| compound | space group | case | experiment | method | remark | result |
|---|---|---|---|---|---|---|
| LiCdSb | F-43m | at 300 K | thermal conductivity = 3.2 W/(m K) (polycrystal, 303 K, less the electrons' part, laser flash) | r2SCAN+rVV10 | - | phonon thermal conductivity (κph) 4.4 W/(m K); κ_lat without phonon-isotope scattering 4.5 W/(m K); lattice thermal conductivity including grain-boundary scattering (100 nm grains) 2.5 W/(m K); lattice heat diffusivity 2.7 mm²/s; constant-volume heat capacity 1.60 MJ/(m³ K); heat-capacity-weighted mean anharmonic linewidth relative to frequency (%) 2.8 |
| MgZnGeO4 | P4122 | at 300 K | - | DFT-r2SCAN | - | a-axis phonon thermal conductivity κph 17 W/(m K); lattice thermal conductivity along the b axis 17 W/(m K); lattice part of the thermal conductivity along c 18 W/(m K) |
| Mg3CoCl8 | R-3m | at 300 K | - | r2SCAN+U+rVV10 | - | a-axis phonon thermal conductivity κph 6.7 W/(m K); lattice thermal conductivity along the b axis 6.7 W/(m K); lattice part of the thermal conductivity along c 1.3 W/(m K) |
| Cr₄ZnCuSe₈ | F-43m, no. 216 | temperature: 300 K | - | DFT-r2SCAN | metallic, and in good metals electrons carry most of the heat; the lattice part leaves out scattering by electrons, so may be too high | phonon thermal conductivity (κph) 11 W/(m K); κ_lat without phonon-isotope scattering 11 W/(m K); lattice thermal conductivity including grain-boundary scattering (100 nm grains) 5.2 W/(m K); lattice heat diffusivity 5.5 mm²/s; constant-volume heat capacity 1.90 MJ/(m³ K); heat-capacity-weighted mean anharmonic linewidth relative to frequency (%) 0.67 |